Simulation summary

crystal  symmetry  case  method  remark  result  experimental value
BaBiPO6  P312  -  r²SCAN  -  bulk modulus K 104 GPa  -
ZrSe2O6  P-3m1  -  HSE06+D3  doubtful: it relaxed to a cell whose proportions differ from the given one's by over 8%  computed band-gap energy 5.58 eV  -
CrGeO4 (110)  I4_1md  8.8 Å thick film  HSE06  doubtful  computed band-gap energy 0.54 eV  -
Ba3Hf2ZrO9  Cmmm  -  GGA-PBEsol  -  formation energy per atom -3.41 eV/atom  -
Ti2Ge  I4/mmm  -  r²SCAN  -  G-modulus 65.7 GPa; Young's modulus E 169 GPa; Poisson's ratio 0.28; ρ_calc 5.72 g/cm^3; bulk modulus under hydrostatic loading 129 GPa; universal anisotropy index (5G_V/GR + KV/KR − 6) 2.2  -
Ca3Rh3Ge8  C2/m  -  r²SCAN  -  hyperbolic bandwidth 0.00 eV; mean imaginary part of the interband dielectric function from 800 to 2500 nm 42  -
UIn3  Pm-3m  -  r²SCAN  -  magnitude of the spin contribution to the uranium magnetic moment in the presence of SOC 2.42 Bohr magnetons  -
Ti5B6  Cmmm  -  r²SCAN  -  phonon cutoff frequency 839 1/cm; phonon band centre 461 1/cm; Debye temperature from the mean phonon frequency 885 K; largest gap in the phonon spectrum 95 1/cm; zero-point energy 85.8 meV/atom; constant-volume specific heat (Cv, 298 K) 0.604 J/(g K)  -
MgNi4Zn  F-43m  -  r²SCAN  -  reflectivity for light of wavelength 450 nm 56 %; reflectivity for light of wavelength 550 nm 64 %; reflectivity for light of wavelength 633 nm 65 %; reflectivity for light of wavelength 650 nm 65 %  -
Tl3S2  P2_1/m  start: r²SCAN  derived from DFT (r2SCAN)  -  Eg (r2SCAN starting point of G0W0) 0.87 eV  -
tetragonal TiAl(101) deposited on cubic CaO(100)  -  -  r2SCAN+rVV10  this method failed a lab check: work of separation  ideal work of separation 1.05 J m⁻²  -
Zr5Ge3 (11-22)  P6_3/mcm  -  r²SCAN  -  work function φ 3.67 eV  -
RhSbS  P2_13  -  r²SCAN  -  Vzz(S) 3.96 ×10²¹ V/m²; asymmetry parameter η of the S EFG tensor 0.00; magnitude of the S quadrupole coupling constant 6.65 MHz; highest S NQR frequency 3.32 MHz  -
CaIrZn4  Pmma  -  r²SCAN  -  DOS at EF with SOC 0.37 per eV per atom; binding energy per atom relative to free atoms (SOC included) 2.68 eV/atom  -
amorphous SiO2-Y2O3-TiO2-Al2O3 (molar ratio 62.3:11.4:18:8.4)  -  -  r2SCAN+rVV10  a learned potential made the glass  volumetric mass density 3.201 g/cm^3; elastic modulus 86.853 GPa; mean cation coordination number 4.681; mean bond length ⟨d⟩ 1.879 Å; formation energy relative to the pure elements -3.198 eV/atom  -
Sr2TcO4  I4/mmm  -  r²SCAN  -  magnitude of the Tc quadrupole coupling constant 0.962 MHz; highest Tc NQR frequency 0.160 MHz  -
BaMg13  Fm-3c  -  r²SCAN  -  reflectivity for light of wavelength 450 nm 82 %; reflectivity for light of wavelength 550 nm 81 %; reflectivity for light of wavelength 633 nm 82 %; reflectivity for light of wavelength 650 nm 82 %  -
rock-salt MgS  Fm-3m  -  r2SCAN+rVV10  -  volume 17.4 Å³/atom  volume 17.61 Å³/atom (diffraction)
MoNiAl2  Fm-3m  -  MACE-MPA-0 (machine-learned potential)  -  lowest zone-center optical phonon frequency (negative if imaginary) 154.4 1/cm  -
P-3m1 Ag2BaS2(0001) on F-43m SiC(110)  -  -  r2SCAN+rVV10  -  ideal work of separation 1.15 J m⁻²; minimum distance across the interface d_min 2.19 Å; potential step due to the interface dipole -0.56 eV  -
La3CuAl3Sn2  P-62m  -  r²SCAN  -  occupation n_5d per La atom 2.3; centroid of the occupied La 5d PDOS (EF = 0) -2.07 eV; occupation n_4f per La atom 0.1; centroid of the occupied La 4f PDOS (EF = 0) -1.52 eV; occupation n_3d per Cu atom 9.7; centroid of the occupied Cu 3d PDOS (EF = 0) -3.36 eV  -
YSc(AsO4)2  I-4m2  -  r²SCAN  -  minimum As–O interatomic distance 1.68 Å; minimum Sc–O interatomic distance 2.21 Å; minimum Y–O interatomic distance 2.26 Å  -
Mg3ZnO4  P-43m  Mg vacancy  r2SCAN with HSE06 band edges  -  ε(−2/−1) − Ev 3.09 eV; Ec − ε(−2/−1) 1.36 eV  -
Ca3Ag2Al7 (10-11)  R-3m  terminated by Ca over Al  r²SCAN  -  work function φ 2.84 eV  -